DFT results

LaB2O4Cl [P-1] | r²SCAN | average on-site IFC (La): 159 N/m | average on-site IFC (B): 649 N/m | average on-site IFC (O): 404 N/m | average on-site IFC (Cl): 56 N/m
VMnGe [Pnma] | r²SCAN | nearest-neighbour Mn–Ge distance: 2.45 Å | nearest-neighbour V–Ge distance: 2.58 Å
Cu3AsSeS3 [Cm] | r²SCAN | ratio of bulk to shear moduli (K/G): 2.35 | speed of longitudinal sound waves: 5.01 km s⁻¹ | speed of sound (transverse waves): 2.61 km s⁻¹ | Debye sound velocity vD: 2.92 km s⁻¹ | Debye temperature (ΘD): 327 K | theoretical minimum κL: 0.80 W/(m K)
wolframite-type MgWO4 [P2/c] | r²SCAN | highest zone-center phonon frequency with LO-TO splitting: 924 cm⁻¹
Ho2Co12Si7 [P-6] | r²SCAN | cell volume per atom: 12 A^3/atom
TlCoZrSe3 [P21/m] | r2SCAN+rVV10 | energy offset ΔE to the next same-spin valence band: 0.00 eV
TlSe-type In0.5Ga0.5Te [I4/mcm] | HSE06 with spin–orbit coupling | undoped thermopower S at 300 K with relaxation time inversely proportional to the DOS: 69 μV K⁻¹ | undoped thermopower S at 600 K with relaxation time inversely proportional to the DOS: 41 μV K⁻¹ | undoped thermopower S at 900 K with relaxation time inversely proportional to the DOS: 27 μV K⁻¹
CaRuF6 [R-3] | r²SCAN | E_VBM − E_VBM(opposite spin): 0.73 eV | spin splitting between the conduction band edges: 1.81 eV
CdZnGe2P4 [I-4], V_Ge center, site 2d at 0 0.5 0.75, in the growth that favours it most | r2SCAN with HSE06 band edges | defect formation energy of the +2 charge state for EF at the valence band edge: 1.18 eV | defect formation energy of the +1 charge state for EF at the valence band edge: 1.48 eV | defect formation energy of the 0 charge state for EF at the valence band edge: 1.72 eV | defect formation energy of the -1 charge state for EF at the valence band edge: 3.36 eV | defect formation energy of the -2 charge state for EF at the valence band edge: 4.95 eV | defect formation energy of the -4 charge state for EF at the valence band edge: 8.56 eV
Sr2Au2ZnSi5 [Amm2], -1% uniaxial strain along [100] | mBEEF | theoretical Eg: 0.0 eV
Ag2GeS3 [P21/c] | r²SCAN | heat of formation: -0.3 eV atom⁻¹; vs measured: Ag2GeS3 (Cmc21): formation enthalpy = -198 kJ/mol, or -0.342 eV/atom (298 K, EMF)
ScTi2Ni4Ge4 [Immm] | r²SCAN | imaginary dielectric function ε2 (interband only) at 0.5 eV: 37 | imaginary dielectric function ε2 (interband only) at 0.75 eV: 23 | imaginary dielectric function ε2 (interband only) at 1 eV: 26 | imaginary dielectric function ε2 (interband only) at 1.25 eV: 27 | imaginary dielectric function ε2 (interband only) at 1.5 eV: 28 | imaginary dielectric function ε2 (interband only) at 2 eV: 24
Na3NpZr2N6 [C2/m] | r²SCAN | electron effective mass mn* (density of states): 10 mₑ | effective density of states in the conduction band at 300 K: 8.3e+20 per cm³ | ΔE to next CB: 0.44 eV | mh: 2.3 mₑ | mdh*: 3.2 mₑ | effective density of states in the valence band at 300 K: 1.5e+20 per cm³
Ni2Zn3Si [Fd-3m] | anisotropic Eliashberg theory in r2SCAN | anisotropic Eliashberg Tc with the r2SCAN functional (incl. SOC correction, if any): 0.0 K
fluorite-type BaF2, on the r2SCAN structure | AFQMC, under hydrostatic pressure (remark: in a supercell of 6 atoms, carried to the infinite crystal by the RPA) | bulk modulus K: 60 GPa; vs measured: bulk modulus = 57 GPa (cubic, polycrystal, 293 K)
K2SbCl3F2 [P212121] | r²SCAN | cell volume per atom: 25 A^3/atom; vs measured: volume = 24.95 Å³/atom (296 K, diffraction)
LiBaUN3 [P21/m] | r²SCAN | modulus of the barium nuclear quadrupole coupling e²Qq/h: 92.9 MHz | highest ν_NQR(Ba): 46.8 MHz | principal EFG component Vzz at the U site: -54.5 ×10²¹ V/m² | η of the EFG at U: 0.87
BaCdAu2Zn [F222] | WC | theoretical Eg: 0.0 eV
ordered Sn0.375Ge0.625 [P-4m2], +1.5% biaxial strain in the (110) plane | PET-MAD-S 1.6 (machine-learned potential) | cell volume per atom: 28 A^3/atom
C7H3N3O4 [Pbcn] | r2SCAN+rVV10 | E_above_hull: 638 meV per atom | energy of cohesion: 5.09 eV atom⁻¹ | mass density: 1.81 g/cc
Sr3Zr2O7 [Cmc21] | r²SCAN | bulk modulus K: 138 GPa
NaAgGa2S4 [I-4], neutral V_Ga center (site 1 of 2), 32-atom cell | MGGAC | total spin moment ms of the cell: 2.959 μ_B | highest spin moment of any atom: 0.320 μ_B
Cs2Cu2PdBr6 [C2/m] | HSE | theoretical Eg: 1.6 eV
La4N2S3 [Pnnm] | HSE06 with spin–orbit coupling | undoped electrical conductivity over relaxation time at 900 K: 3.9e-05 ×10¹⁸ per Ω m s
Al2GeS [I-42d], holes | r2SCAN with spin–orbit coupling | thermopower at 300 K for a doping level of 1e+18 cm⁻³: 606 μV K⁻¹ | thermopower at 300 K for a doping level of 1e+19 cm⁻³: 410 μV K⁻¹ | thermopower at 300 K for a doping level of 1e+20 cm⁻³: 230 μV K⁻¹ | thermopower at 300 K for a doping level of 1e+21 cm⁻³: 117 μV K⁻¹
V6O11F [P1] | HSE | largest unsigned sphere-projected magnetic moment among vanadium sites: 1.47 μ_B
NiPdCuGa [I-4m2] | r²SCAN | number of 3d electrons per nickel atom in filled states: 8.9 | band center ε_3d − EF of occupied Ni states: -1.58 eV | number of 4d electrons per palladium atom in filled states: 9.3 | band center ε_4d − EF of occupied Pd states: -3.74 eV | number of 3d electrons per copper atom in filled states: 9.7 | band center ε_3d − EF of occupied Cu states: -2.88 eV
TiSn2SSe5 [P3m1] | r2SCAN+rVV10 | a-axis lattice constant: 3.717 Å | unit-cell parameter c: 18.40 Å | mass density: 5.373 g/cc | mean nearest-neighbour distance: 2.631 Å
Sr3Au2Al2O5 [I213] | r²SCAN | heat of formation: -2.6 eV atom⁻¹
Ba2TiTaO6 [P4/mmm] | SCAN+rVV10 | heat of formation: -3.4 eV atom⁻¹
AgIn0.5Sc0.5O2 [R-3m], chemically disordered alloy | HSE | theoretical Eg: 2.6 eV
Nb2V3Ir [P63/mmc] | r²SCAN | real part of the relative permittivity at 633 nm: 2.8 | ε″(633 nm): 36